First-principles data

compound & space group & system & method & remark & result & observed \\
\hline
ZrIr & Pnma & - & DFT-r2SCAN & - & average volume per atom 18.4 Å3/atom & ZrIr (Pm-3m): volume 18.26 Å³/atom (diffraction) \\
Na$_{2}$CaSbH & P4/mmm & - & DFT-r2SCAN & - & distance between the nearest sodium and hydrogen atoms 2.32 Å; distance between the nearest calcium and hydrogen atoms 2.51 Å; distance between the nearest calcium and antimony atoms 3.28 Å & - \\
Sc$_{2}$TiO$_{5}$ & Cmcm & - & DFT-r2SCAN & - & electron mass parallel to the a-axis 1.9 m₀; electron effective mass m$_{e}$* along the b direction 7.2 m₀; electron m* (∥ c) 20 m₀ & - \\
ScZrNi2Al4 & Amm2 & - & DFT-r2SCAN & - & modulus of elasticity in shear 83.8 GPa; E 206 GPa; ν 0.23; mass density 4.79 g/cm3; inverse volume compressibility 126 GPa; A^U 0.50 & - \\
BaCa2Si3O9 & P-1 & - & DFT-r2SCAN & - & bulk/shear modulus ratio 1.95; v$_{l}$ 6.26 km/s; transverse speed of sound 3.45 km/s; average speed of sound 3.84 km/s; characteristic Debye temperature Θ 483 K; minimum lattice contribution to the thermal conductivity 1.3 W/m-K & - \\
NaH$_{2}$I & Pmmn & - & r²SCAN+D3(BJ) & - & minimum optical phonon frequency ω$_{min}$ at the Γ point (imaginary modes negative) -164.6 cm-1; direction-averaged optical dielectric constant 2.512; directionally averaged long-wavelength refractive index 1.585 & - \\
MoNi$_{12}$Sb$_{3}$ & P4/mmm & - & r²SCAN with spin–orbit coupling & - & orbital contribution to the Mo magnetic moment with spins oriented along the a axis -0.008 μ_B & - \\
Y3InSe6 & Cmc21 & - & r²SCAN+rVV10 & - & mass density 5.34 g/cm3; energy above the lowest-energy combination of other phases 17 meV atom⁻¹; energy of cohesion 4.98 eV/atom & - \\
amorphous Si78C22 at 2.515 g/cm³ & - & - & r²SCAN+rVV10 & a learned potential made the glass; this method failed its lab check; its conductivities tend to be low & diffuson thermal conductivity (Allen-Feldman) at 300 K 0.765 W/m-K; thermal diffusivity α at 300 K 0.414 mm²/s & - \\
Gd2S3-type Y2O3 & Pnma & +1.6% biaxial strain in the (001) plane & PET-MAD-S 1.6 (machine-learned potential) & - & total energy per atom referenced to zero strain 5.655 meV atom⁻¹; average in-plane stress (σ$_{xx}$ + σ$_{yy}$)/2 (tensile > 0) 4.267 GPa & - \\
MnCoB3 & Cmcm & - & DFT-r2SCAN & - & magnetization M 0.00 μ_B/atom & - \\
BaAu4Ga & C2/m & - & DFT-r2SCAN & - & DOS(E$_{F}$) 0.35 per eV per atom & - \\
TlBiS$_{2}$ & R-3m & - & r²SCAN+rVV10 & - & energy above the convex hull 0.0 meV atom⁻¹; energy of cohesion 3.26 eV/atom; mass density 7.41 g/cm3; formation energy with SOC -0.383 eV/atom & - \\
TlCu$_{16}$Ga$_{7}$B$_{8}$S$_{32}$ & P-4 & - & r²SCANh & - & magnetization M 0.00 μ_B/atom & - \\
ZnMnAl4S8 & P-4 & - & DFT-HSE06 & - & calculated band gap E$_{g}$ 3.93 eV & - \\
bromellite (BeO) & - & - & r²SCAN0 & - & highest zone-center phonon frequency with LO-TO splitting 1146 cm-1 & zone-centre LO phonon 1085 cm⁻¹ (wurtzite, single crystal, A1) \\